Computed values

When monoclinic ordered Sn0.75Si0.25O2 (C2) is calculated with rigid-ion Morse (force field), the bulk modulus is 156 GPa.

When trigonal Al2WO6 (P312) is calculated with r2SCAN+rVV10 with independent particles and G0W0's gap, where absorption reaches 1 per μm (remark: by direct transitions alone, 0.20 eV above the indirect gap), the absorption onset (α = 1 μm⁻¹) is 4.63 eV.

When a sheet of NbWS4 (C2/m) (2 layers) is calculated with r2SCAN+rVV10, the cleavage energy E_cl is 0.40 J/m2.

When LiScO2 (I41/amd) is calculated with DFT (r2SCAN), the theoretical density is 3.44 g cm⁻³, the energy relative to competing phases is -68 meV atom⁻¹ and the atomisation energy per atom is 6.06 eV/atom.

When Cs2Sr2U2O9 (P-3m1) is calculated with DFT (r2SCAN), the volume per atom is 17.5 Å³ per atom.

When hexagonal NaInO2 (P6_3/mmc) (in the CuInO2 lattice) is calculated with SCAN, the average electron effective mass is 0.28 m_e.

We ran DFT (r2SCAN) on tetragonal Th2Ti2Sn2O3 (I4/mmm) and found that its volume per atom is 18.5 Å³ per atom.

When O3-NaCoO2 (R-3m) is calculated with DFT-PBE, the volume per atom is 9.7 Å³ per atom.

When Sr3Mn2O7 (I4/mmm) is calculated with DFT (r2SCAN), the enthalpy of formation is -2.71 eV/atom.

We ran r2SCAN+U+rVV10 on monoclinic CuTiCl6 (P2) and found that its maximum on-site magnetic moment is 0.52 μ_B, its net magnetization is 0.00 T and its E(lowest non-FM order) − E(FM) is -11 meV per magnetic atom.

Measurements on BiVO4 (pucherite, Pbcn) find a density of 6.69 g/cm³. We ran DFT (r2SCAN) on BiVO4 (Pmn21) and found that its theoretical density is 5.84 g cm⁻³ and its atomisation energy per atom is 5.10 eV/atom.

When orthorhombic LiAlSi2S6 (Fdd2) (wavelength: 1064) is calculated with at 1064 nm, r2SCAN carried to HSE06's gap by Miller's rule, the d_eff (1064 nm, best phase-matching direction) is 2.27 pm/V, the squared phase-matched non-linear coefficient over refractive index cubed at 1064 nm is 0.62 pm²/V², the powder SHG coefficient at 1064 nm is 3.08 pm/V and the largest nonlinear optical coefficient d at 1064 nm with all waves polarised in the same direction is 5.49 pm/V.

When Cs2Ag3TlP2 (R3m) is calculated with r2SCAN+rVV10, the theoretical density is 6.29 g cm⁻³ and the atomisation energy per atom is 2.81 eV/atom.

When RbBiS2 (R-3m) is calculated with revPBE, the calculated direct band gap is 1.840 eV.

We ran DFT (r2SCAN) on Hf2Ti5Al13 (Pmmm) and found that its energy relative to competing phases is 22 meV atom⁻¹ and its density of states at the Fermi energy is 0.38 per eV per atom.

We ran r2SCAN+D3(BJ) on tetragonal Mo2RuCu (P4mm) and found that its N(E) within ~0.2 eV of E_F is 0.930 states/eV per atom and its mean Fermi velocity ⟨v_F⟩ is 2.738 10⁵ m/s.

We ran DFT (r2SCAN) on orthorhombic K3Ag2Cl5 (Imm2) and found that its static dielectric constant is 6.9.

We ran r2SCAN+U fit to orders on orthorhombic MgNi2Cl6 (Fdd2) (transition: Curie) and found that its θ_CW (fit to energies of magnetic configurations) is 32 K.

We ran DFT (LDA) on a two-dimensional (2D) nanosheet of rhombohedral MnPSe3 (R-3) (1 ML) (remark: not the ground state) and found that its cleavage energy E_cl is 0.19 J/m2.

When In (I4/mmm) is measured, the work function is 4.12 eV. When the (110) surface of In (I4/mmm) (19.5 Å film) is calculated with DFT-PBE, the electron work function is 3.95 eV.

We ran DFT (r2SCAN) on cubic Mg2RuAl (F-43m) and found that its theoretical density is 4.66 g cm⁻³, its energy relative to competing phases is 190 meV atom⁻¹, its atomisation energy per atom is 3.50 eV/atom and its density of states at the Fermi energy is 0.45 per eV per atom.

When a two-dimensional (2D) nanosheet of hexagonal ordered InTe0.5Se0.5 (P6_3mc) (1 ML) is calculated with SevenNet-l3i5+D3(BJ) (machine-learned potential), the cleavage energy E_cl is 0.26 J/m2.

We ran hybrid DFT (HSE06) on Ruddlesden-Popper Sr2TiO4 (I4/mmm) (at 8 GPa) and found that its calculated direct band gap is 3.713 eV.

We ran DFT (r2SCAN) on tetragonal CsCd4P3 (P4/mmm) and found that its theoretical density is 5.32 g cm⁻³ and its atomisation energy per atom is 2.19 eV/atom.